Computed values

monoclinic Ca₃Si₈P₁₄ (P2₁/c) by HSE06 → computed band gap 1.52 eV
Fe2As3Se (Pm) by r2SCAN → resistivity times mean free path along worst axis 132 ×10⁻¹⁶ Ω m², spin polarisation of current 5 %
1T-platinum disulfide, strained +1.5% in shear between [11̄00] and [0001] by r2SCAN+D3(BJ) → computed band gap 0.71 eV; vs observed: unstrained PtS2 (P-3m1): band gap = 0.7 eV (powder, quoted from Hulliger)
orthorhombic Y₃Pt (Pnma) by r2SCAN → largest atomic moment 0.06 μB, magnetisation 0.06 T, size of the spin polarisation at Fermi level 15 %, lead of parallel spins over the best other order 8 meV per magnetic atom
Ba2MgReN4 (P21/m) by r2SCAN → energy of formation -0.89 eV/atom
orthorhombic Sc₃CoGa (Fmmm) by r2SCAN → electrons per atom (filled shells, Sc 3d) 1.9, band centre from the Fermi level (filled shells, Sc 3d) -1.66 eV, electrons per atom (filled shells, Co 3d) 7.9, band centre from the Fermi level (filled shells, Co 3d) -1.92 eV, electrons per atom (filled shells, Ga 4s) 1.2, band centre from the Fermi level (filled shells, Ga 4s) -6.71 eV
cubic LiBi (Fm3̄m) by r2SCAN+rVV10 → energy of formation -0.06 eV/atom
rhombohedral CdIn₄As₄Se (R3m), V_As, 3a site at x = 0, y = 0, z = 0.05, growth conditions giving the lowest defect formation energy by r2SCAN+rVV10 with HSE06 band edges (remark: further charges may be stable) → formation energy with Fermi level in mid gap 1.51 eV
MgO (Fm-3m), F on O's site next to F on O's site by PBE0 → metastable transition level above valence band (+2/+1) 6.39 eV, metastable transition level above valence band (+1/0) 6.35 eV
tetragonal WSi₂ (101) grown on tetragonal YPO₄ (100) by r2SCAN+rVV10 (remark: this method failed a lab check: work of separation) → work of separation 0.72 J/m²
Fe3Te2Se (Cmm2) by r2SCAN+rVV10 → electron mass within layers 2.7 m_e, electron density of states mass 5.8 m_e, effective density of conduction states at 300 K 3.5e+20 per cm³, distance to the next conduction band of its spin 0.00 eV, hole mass 1.3 m_e, hole mass within layers 0.88 m_e
tetragonal AgMg₂GaTe₄ (I4̄2m), Te 3d XPS peak, reference: NiTe2, in space group 164 by r2SCAN → binding energy from the valence band top 572.07 eV, binding energy shift -0.55 eV, initial state part of the shift -1.66 eV, screening part of the shift 1.11 eV
monoclinic K₃LaSb₂Te₆ (C2/m) by r2SCAN+rVV10 → field gradient Vzz (La) 3.53 ×10²¹ V/m², field gradient's asymmetry (La) 0.06, quadrupole coupling size (La) 17.6 MHz, highest NQR line (La) 3.77 MHz, field gradient Vzz (Sb) -1.67 ×10²¹ V/m², field gradient's asymmetry (Sb) 0.09
rock salt strontium oxide, uniaxial strain ε = +0.5% along [110] by r2SCAN → density 4.969 g/cm³, mean distance to the nearest neighbour 2.582 Å, shortest distance from Sr to its first shell of neighbours 2.582 Å, longest distance from Sr to its first shell of neighbours 2.589 Å, mean transverse strain -0.123 %; vs observed: unstrained SrO (cubic, Fm-3m): density = 5.1 g/cm³ (298 K)
Nb4Co4Si7 (I4/mmm) by r2SCAN → resistivity at 300 K (a) 77 μΩ cm, resistivity at 300 K (c) 49 μΩ cm
RbLaZnSe3 (Cmcm) by r2SCAN+rVV10 → electrons per atom (filled shells, Rb 4p) 6.0, band centre from the valence band top (filled shells, Rb 4p) -10.12 eV, electrons per atom (filled shells, La 5d) 1.8, electrons per atom (filled shells, La 4f) 0.2, band centre from the valence band top (filled shells, La 4f) -0.74 eV, electrons per atom (filled shells, Zn 3d) 10
Cu2BeGeTe4 (I-4) by r2SCAN+rVV10 → bulk modulus 60 GPa
LaCuSe2 (P21/c) by r2SCAN → bulk modulus 63 GPa
tetragonal Ag₅CoF₈ (I4̄) by r2SCAN+U → energy above hull 40 meV/atom, density 6.82 g/cm³
Lu2Cu2O5 (C2/m) by WC → density of states within about 0.4 eV of the Fermi level 0.240 states/eV per atom
monoclinic Y₂Ir₂Al₃ (C2/m) by r2SCAN → interband ε2 (0.5 eV) 40, interband ε2 (0.75 eV) 41, interband ε2 (1 eV) 32, interband ε2 (1.25 eV) 23, interband ε2 (1.5 eV) 19, interband ε2 (2 eV) 13
MgLaCu2 (P63/mmc) by PBEsol → lattice constant a 4.598 Å, lattice constant c 8.718 Å, density 6.041 g/cm³, mean distance to the nearest neighbour 2.782 Å; vs observed: a = 4.67, c = 8.873 Å (ZrPt2Al type)
cadmium bromide (CdBr₂), two-dimensional (2D) nanosheet, 180°-twisted bilayer, Br-on-Cd stacking by PBEsol+D3 → electron affinity 4.35 eV
phoenicochroite (basic lead chromate) by r2SCAN → rms displacement along one axis at 298 K (Pb) 0.129 Å, rms displacement along one axis at 298 K (Cr) 0.117 Å, rms displacement along one axis at 298 K (O) 0.161 Å